First-principles data

According to DFT (r2SCAN), Li4PdGaO6 [C2] has a formation energy of -1.67 eV/atom.
At the MACE-MPA-0 (machine-learned potential) level, NbPdSe [P2$_{1}$3] shows a formation energy of -0.17 eV/atom.
At the PET-OMat-S (machine-learned potential) level, RuPdSi2 [Pmc21] shows a formation energy of -0.59 eV/atom.
According to r2SCAN+rVV10, K$_{4}$NpPu$_{3}$S$_{8}$ [R-3m] has a formation energy of -1.97 eV/atom.
At the r2SCAN+U level, HTB-iron trifluoride [Cmcm] shows a formation energy of -2.62 eV/atom. Experimentally, FeF3 (R-3c) has a formation enthalpy of -1042 kJ/mol (298 K).
At the DFT (r2SCAN) level, PtAs [P-3m1] shows a formation energy of -0.40 eV/atom.
At the MACE-MPA-0 (machine-learned potential) level, AsInSb$_{2}$Se$_{2}$Te$_{4}$ [Pm] (remark: doubtful: it includes the strain energy of another functional's geometry) shows a formation energy of -0.18 eV/atom.
According to AM05, MoAu5 [Cmmm] (remark: not the ground state; doubtful: it includes the strain energy of another functional's geometry) has a formation energy of 0.28 eV/atom.
According to r2SCAN+rVV10, Ti4SnSe8 [R-3m] has a formation energy of -1.17 eV/atom.
At the r2SCAN+rVV10 level, AuTaTe$_{5}$W [P6$_{3}$mc] shows a formation energy of -0.10 eV/atom.
At the MACE-MPA-0 (machine-learned potential) level, a sheet of ErHCl [R-3m] (1 layer) (remark: doubtful: it includes the strain energy of another functional's geometry) shows a formation energy of -1.45 eV/atom.
According to r2SCAN+U, CrFe$_{2}$MnO$_{6}$ [P1] has a formation energy of -1.93 eV/atom.
At the hybrid DFT (HSE06) level, Rb2CaSn2Se4 [C2/m] shows a formation energy of -1.14 eV/atom.
At the DFT (r2SCAN) level, CaSb$_{2}$Ti [R-3m] shows a formation energy of -0.80 eV/atom.
At the DFT (r2SCAN) level, CaCuO2 [C2/m] shows a formation energy of -1.94 eV/atom.
According to r2SCAN+rVV10, Nb$_{3}$O$_{8}$Pt [Cm] has a formation energy of -2.30 eV/atom.
At the DFT-LDA level, In$_{2}$O$_{6}$SnZn [R-3] (remark: doubtful: it includes the strain energy of another functional's geometry) shows a formation energy of -1.83 eV/atom.
According to r2SCAN+rVV10, KNaSi2O5 [P21/c] has a formation energy of -2.78 eV/atom.
According to DFT (r2SCAN), CoMn$_{2}$SiV$_{4}$ [R-3m] has a formation energy of -0.20 eV/atom.
At the DFT (r2SCAN) level, SrLa2Pt2 [P4/mbm] shows a formation energy of -0.94 eV/atom.
According to vdW-DF3-opt1, Ga$_{3}$La$_{2}$Sc [P4/mmm] has a formation energy of -0.60 eV/atom.
At the DFT (r2SCAN) level, O$_{24}$Rb$_{4}$Te$_{3}$V$_{6}$ [R-3c] shows a formation energy of -2.15 eV/atom.
According to r2SCAN+rVV10, Hg2Cd3Se5 [C2] has a formation energy of -0.50 eV/atom.
At the hybrid DFT (HSE06) level, ordered Ga$_{0.5}$Al$_{1.5}$O$_{3}$ [Pmma] shows a formation energy of -2.82 eV/atom.
According to r2SCAN+rVV10, HfNScSe$_{2}$ [R-3m] (spin polarisation off) has a formation energy of -1.89 eV/atom.
At the DFT (PBEsol) level, Ta2PtCu3 [R-3m] shows a formation energy of -0.08 eV/atom.
According to r2SCAN+U+rVV10, CoSeO4·5H2O [P-1] has a formation energy of -1.07 eV/atom.
According to r2SCAN+D4, sodium tetrahydrogallate (NaGaH$_{4}$) [F-43m] has a formation energy of -0.10 eV/atom.
At the WC level, Ti3MoNi2 [P4/mmm] (remark: doubtful: it includes the strain energy of another functional's geometry) shows a formation energy of -0.31 eV/atom.
According to SCAN+rVV10, OPb$_{3}$Sn [Pm-3m] has a formation energy of -0.32 eV/atom.
At the WC level, CMoW$_{2}$ [Cmcm] (remark: doubtful: it includes the strain energy of another functional's geometry) shows a formation energy of 0.10 eV/atom.
At the DFT (PBEsol) level, cubic europium difluoride shows a formation energy of -3.78 eV/atom. Experimentally, it has a formation enthalpy of -1188 kJ/mol (298 K, Knudsen effusion with gas dissociation energy).